Computed values

At the r²SCAN level, ZrRuGe (#46) shows a K0 of 193 GPa.

At the r2SCAN+rVV10 level, Ba8Sb4H2O (#139) shows a K0 of 37 GPa.

At the r²SCAN level, Cr3Rh2N (P4132) shows a K0 of 173 GPa.

According to HSE06, KRbLaYTe2S2 (#10) has a K0 of 32 GPa.

According to PBEsol, FePd3 (#139) has a K0 of 199 GPa. Experimentally, FePd3 (atomically ordered cubic (Cu3Au type), Pm-3m) has a bulk modulus of 183 GPa (high-pressure powder neutron diffraction).

At the r²SCAN level, Lu2O2(O2) (#14) shows a K0 of 171 GPa.

At the r2SCAN+rVV10 level, IrNb3S8 (#15) shows a K0 of 46 GPa.

At the r2SCAN+D3(BJ) level, Au2N2C2SO (#6) shows a K0 of 17 GPa.

According to r²SCAN, ScGa2AlS6 (#15) has a K0 of 79 GPa.

At the SevenNet-0 (machine-learned potential) level, ordered AgInSe0.5S0.5Te (#5) shows a K0 of 38 GPa.

According to r²SCAN, Ca2GaSi (Amm2) has a K0 of 49 GPa.

According to r²SCAN, Na3NpO4 (#69) has a K0 of 73 GPa.

At the r²SCAN level, MgFeCrO4 (#74) shows a K0 of 180 GPa.

According to r²SCAN, NdPdCd2 (#63) has a K0 of 80 GPa.

At the PBEsol level, LuFCl2 (C2/c) shows a K0 of 67 GPa.

At the SevenNet-l3i5+D3(BJ) (machine-learned potential) level, CsNa2LaI6 (#146) shows a K0 of 13 GPa.

At the r²SCAN level, TiFe6Ge6 (#191) shows a K0 of 142 GPa.

At the r²SCAN level, YMgGa (#189) shows a K0 of 64 GPa.

According to r²SCAN, ordered CoIn0.5Ga0.5 (#123) has a K0 of 133 GPa.

At the r²SCAN level, CaTiPt2Al (#119) shows a K0 of 117 GPa.

At the r2SCAN+rVV10 level, AlSiS3 (#162) shows a K0 of 41 GPa.

According to r2SCAN+rVV10, YB (R-3m) has a K0 of 84 GPa.

At the r²SCAN level, La4Pt3Si (#25) shows a K0 of 82 GPa.

At the r²SCAN level, Ag2MgSnO4 (#12) shows a K0 of 124 GPa.